Calculated properties

When monoclinic MgZn2O3 (No. 9) is calculated with r2SCAN, the heat capacity at constant volume (50 K) is 18.0 J/(mol K), the heat capacity at constant volume (100 K) is 46.2 J/(mol K), the heat capacity at constant volume (200 K) is 90.6 J/(mol K), the heat capacity at constant volume (298 K) is 115.8 J/(mol K), the heat capacity at constant volume (600 K) is 139.8 J/(mol K) and the heat capacity at constant volume (1000 K) is 145.8 J/(mol K). When CuAl2-type Cr2B (+1% isotropic strain within the (001) plane) is calculated with PBEsol+DMFT, the Sommerfeld constant is 9.225 mJ/(mol K²). In experiments on Cr2B (Fddd), the Sommerfeld coefficient is 11.1 mJ/(mol K²) (from 2 to 10 K, from the heat capacity, on a polycrystal). We ran r²SCAN+rVV10 on La2PtTe (R3m) and found that its energy above the convex hull is 75 meV atom⁻¹, its atomization energy per atom is 5.74 eV/atom, its DOS(EF) is 0.29 per eV per atom, its unenhanced Sommerfeld coefficient γ is 2.72 mJ/(mol K²), its theoretical density is 8.00 g cm⁻³ and its formation enthalpy with spin-orbit coupling is -1.445 eV/atom. We ran PBEsol+DMFT at 600 K with a fixed double counting on V3Mn2Fe (P-3m1) (double counting: fixed, bands: pbesol, kelvin: 600) and found that its relative DMFT spectral weight of the magnetic ions at the poorer gap edge (taken as 0 for no gap or a gap set by a wide band) is 0.00 % and its electronic heat capacity coefficient by DMFT is 17.4 mJ/(mol K²).